First-principles data

## Mg4(CN2)N2 (Pnma)
HSE06 hybrid DFT results
computed direct band gap: 3.23 eV

## Ru-Al compound RuAl₂ (I4/mmm, tetragonal)
HSE06 hybrid DFT results
computed direct band gap: 1.18 eV

## strontium zinc rhenium oxide Sr₂ZnReO₆ (P2₁/c, monoclinic)
HSE06 hybrid DFT results
computed direct band gap: 1.19 eV

## GeF₃ (R3̄, rhombohedral)
HSE06 hybrid DFT results
computed direct band gap: 5.95 eV
computed E_g^SOC: 5.76 eV

## magnesium mercury zinc sulfide Mg₂HgZnS₄ (I4̄2m, tetragonal)
HSE06 hybrid DFT results
computed direct band gap: 2.80 eV

## MgTi8O16 (P1)
HSE06 hybrid DFT results
computed direct band gap: 1.17 eV

## Mg2MnO2(BO3) (Pbam)
r²SCAN+U results
computed direct band gap: 1.39 eV

## Cd₂Sb₂O₇ (Imma, orthorhombic)
HSE06 hybrid DFT results
computed direct band gap: 2.50 eV
computed E_g^SOC: 2.50 eV

## AsSe₂ (C2, monoclinic)
HSE06 hybrid DFT results
computed direct band gap: 2.18 eV
computed E_g^SOC: 1.93 eV

## Tl3PmSb2S6 (C2/m)
HSE06 hybrid DFT results
remark: 4f levels left out
computed direct band gap: 1.42 eV
computed E_g^SOC: 1.20 eV
computed direct band gap with SOC: 1.30 eV

## ScWMoO6 (P-31c)
r²SCAN+U results
computed direct band gap: 2.29 eV
computed E_g^SOC: 2.03 eV

## calcium bismuth oxide CaBiO₃ (R3, rhombohedral)
HSE06 hybrid DFT results
computed direct band gap: 3.02 eV

## Sr₆AsS₄ (Cmcm, orthorhombic)
HSE06 hybrid DFT results
computed direct band gap: 0.30 eV

## sodium zinc ruthenium oxide Na₃Zn₂RuO₆ (C2/m, monoclinic)
HSE06 hybrid DFT results
computed direct band gap: 2.51 eV

## AsIO₅ (Cc, monoclinic)
HSE06 hybrid DFT results
computed direct band gap: 3.95 eV
computed E_g^SOC: 3.85 eV
computed direct band gap with SOC: 3.89 eV

## sodium copper titanium selenide NaCu₃TiSe₄ (P4̄3m, cubic)
HSE06 hybrid DFT results
computed direct band gap: 2.78 eV
computed E_g^SOC: 2.37 eV

## magnesium gallium chromium sulfide Mg₂GaCr₃S₈ (R3̄m, rhombohedral)
HSE06 hybrid DFT results
computed direct band gap: 2.38 eV

## cesium barium arsenide CsBaAs₃ (C2/m, monoclinic)
HSE06 hybrid DFT results
computed direct band gap: 1.16 eV
computed E_g^SOC: 1.07 eV

## cobalt chloride CoCl₂ (I4̄2d, tetragonal)
r²SCAN+U+rVV10 results
computed direct band gap: 3.49 eV
expt.: CoCl2 (R-3m): optical gap = 3.35 eV (single crystal, charge-transfer absorption edge)

## rubidium magnesium tin chloride Rb₃Mg₂SnCl₉ (P3̄m1, trigonal)
HSE06 hybrid DFT results
computed direct band gap: 4.46 eV
computed E_g^SOC: 3.96 eV
computed direct band gap with SOC: 4.40 eV

## BaCu2S2 (I4/mmm)
HSE06 hybrid DFT results
computed direct band gap: 1.45 eV
computed E_g^SOC: 1.44 eV
expt.: BaCu2S2 (α, Pnma): band gap = 2.3 eV

## chalcopyrite ZnGeSb2 (I-42d)
HSE06 hybrid DFT results
computed direct band gap: 0.49 eV
volumetric mass density: 5.53 g/cm³

## SrFe₂O(BO₃)₂ (R32, rhombohedral)
HSE06 hybrid DFT results
computed direct band gap: 4.56 eV

## KMo2O4 (P-1)
HSE06 hybrid DFT results
computed direct band gap: 1.55 eV